When Ta substituting for Nb (site 2 of 2) in Nb2TiSiC4 (P3m1) (1 in 8) is calculated with PBEsol, the substitutional energy is -0.14 eV.

When Cu(O2)F (C2221) is calculated with r2SCAN+rVV10, the average Bader volume of Cu is 9.2 Å^3, the average Bader volume of O is 10.1 Å^3 and the average Bader volume of F is 11.5 Å^3.

We ran r2SCAN+rVV10 and r2SCAN on Ag₃Ga₃SiSe₈ (P-4, #81) and found that its Frohlich constant for electrons is 0.361, its Eb (electron polaron) is 9.5 meV, its polaron mass for electrons is 0.17 m_e and its mean longitudinal optical phonon energy is 26 meV.

When the CaAl₁₂O₁₉ (10-12) surface (P6₃/mmc, #194) (half a layer of Al termination above AlO) is calculated with r2SCAN, the γ_surf is 2.44 J/m².

When a configurationally random alloy of In₀.₃₆₇Ga₀.₆₃₃N (P6₃mc, #186) is calculated with r2SCAN, the enthalpy of formation is -0.41 eV/atom.

When SrThIr₄ (F-43m, #216) is calculated with r2SCAN, the total magnetic moment per atom is 0.00 μ_B/atom.

We ran r2SCAN on CdCN₂ (C2/m, #12) and found that its bulk modulus is 99 GPa.

We ran r2SCAN+rVV10 on Ba₂AgSb (Fm-3m, #225) and found that its shear modulus of elasticity is 19.7 GPa, its Young's modulus (Y) is 49.3 GPa, its Poisson coefficient is 0.25, its mass per unit volume is 5.95 g/cm^3, its bulk modulus B is 33.0 GPa and its universal elastic anisotropy index is 0.01.

We ran MACE-MPA-0 (machine-learned potential) on Sr₂Au₃Ge (R-3m, #166) (+1.5% biaxial strain in the (0001) plane, other dimensions held) and found that its lowest ω_opt(Γ) (< 0 if imaginary) is -26.48 cm⁻¹.

When Ca3SnGe5P6 (Cm) is calculated with LDA, the N(E) within ~0.4 eV of EF is 0.118 states/eV per atom.

We ran r2SCAN on MnNi3 (I4/mmm) and found that its shear modulus of elasticity is 97 GPa and its Young's modulus (Y) is 248 GPa.

We ran r2SCAN on Y2TaMnSi2 (P-4m2) and found that its average net Bader charge per Y atom is 1.50 e, its average net Bader charge per Ta atom is 0.61 e, its average net Bader charge per Mn atom is 0.07 e and its average net Bader charge per Si atom is -1.84 e.

When Na₂LiRhH₆ (P-3m1, #164) is calculated with HSE06, the calculated energy gap is 3.98 eV.

We ran HSE06+D3 on CuBe₂GaTe₄ (I-42m, #121) and found that its enthalpy of formation is -0.38 eV/atom.

When rhombohedral BiI₃ (R-3, #148) is calculated with HSE06+D3, the calculated energy gap is 3.03 eV. In experiments on it, the optical gap is 1.68 eV (UV-Vis).

When SrFePuO6 (P-31c) is calculated with HSE06, the magnitude of the largest Fe magnetic moment within atomic spheres is 4.01 Bohr magnetons and the magnitude of the largest Pu magnetic moment within atomic spheres is 1.30 Bohr magnetons.

When CaBiO3 (R3) is calculated with HSE06, the calculated energy gap is 2.80 eV.

When BaMnS₂ (P4/nmm, #129) is calculated with r2SCAN+rVV10, the me* is 1.20 m_e.

When ordered Hf₀.₅Ti₀.₅Au₄Zn₃ (Cmmm, #65) (-1.2% uniaxial strain along [100]) is calculated with PBEsol, the average volume per atom is 15.9 Å3/atom.

When the P self-interstitial in B3 AlP is calculated with r2SCAN with HSE06 band edges, the zero-phonon line energy E_ZPL for capture of a hole by the defect with charge 0 is 1.31 eV, the E_rel (h⁺ capture at q = 0) is 0.78 eV, the mean phonon energy of the q → q + 1 hole-capture transition with q = 0 is 24 meV, the classical nonradiative hole-trapping barrier (defect charge 0 before capture) is 0.09 eV, the free-to-bound emission peak (radiative hole capture, initial q = 0) is 0.53 eV and the free-to-bound emission linewidth at 300 K (hole capture in charge state 0) is 0.49 eV.

We ran HSE06 on Ba incorporated on the Au sublattice in K₂AuP (Cmcm, #63) and found that its (0/+1) charge transition level above the VBM is 1.46 eV and its (0/+1) charge transition level below the CBM is 0.04 eV.

We ran HSE06 on a N antisite on the Al site in ordered Ga₀.₇₅Al₀.₂₅N (Cm, #8) and found that its (−2/−1) charge transition level above the VBM is 3.58 eV and its (−2/−1) charge transition level below the CBM is 0.15 eV.

We ran r2SCAN+rVV10 on TlTmSnBr6 (P312) and found that its ab-plane effective electron mass is 1.4 m_e and its effective mass of electrons along the crystallographic c axis is 1.1 m_e.

When La incorporated on the Zr sublattice paired with Ga incorporated on the Zr sublattice in baddeleyite (ZrO₂) is calculated with PBE0, the Eb ((Ga(Zr)–La(Zr))⁻² formed from Ga(Zr)⁻¹ + La(Zr)⁻¹, positive = bound) is 0.30 eV.

When Y3Si5 (Fdd2) is calculated with r2SCAN, the temperature coefficient of resistivity at 300 K is 0.39 % per K, the electrical resistivity at 77 K is 9.0 μΩ cm, the resistivity of a 8 nm nanowire along the most favorable of the three axes at 300 K is 69 μΩ cm, the current-weighted electron mean free path at 300 K is 4.0 nm, the Drude scattering time τ at 300 K is 9.8 fs and the electronic thermal conductivity κe at 300 K estimated using the Wiedemann-Franz law is 9.6 W m⁻¹ K⁻¹.

We ran r2SCAN+rVV10 on RhOSe (Iba2, #45) and found that its enthalpy of formation is -0.60 eV/atom.

We ran HSE06 on RbK₅I₆ (C2/m, #12) and found that its calculated direct gap Eg^dir is 5.00 eV, its calculated band gap with SOC is 4.66 eV and its calculated direct gap Eg,dir with spin-orbit coupling included is 4.66 eV.

We ran r2SCAN+rVV10 on CsMgAlF₆ (Imma, #74) and found that its shear modulus of elasticity is 45 GPa and its Young's modulus (Y) is 110 GPa.

We ran r2SCAN on Zr₃FeGe₂ (Pnma, #62) and found that its total magnetic moment per atom is 0.00 μ_B/atom.

When CaGeO₃ perovskite (Pnma, #62) is calculated with BLYP, the bulk modulus is 150 GPa. In experiments on it, the bulk modulus is 194 GPa (GdFeO3-type perovskite, isothermal, from high-pressure compression).

When Rh₄AgIn₅ (P4/mmm, #123) is calculated with r2SCAN, the average net Bader charge per Rh atom is -0.70 e, the average net Bader charge per Ag atom is -0.32 e and the average net Bader charge per In atom is 0.62 e.

When I-42d CuAlSe2(110) on F-43m SiGe(110) is calculated with r2SCAN+rVV10 with HSE06 band edges (remark: not checked against measurements), the VBO (film − the substrate) is -1.20 eV.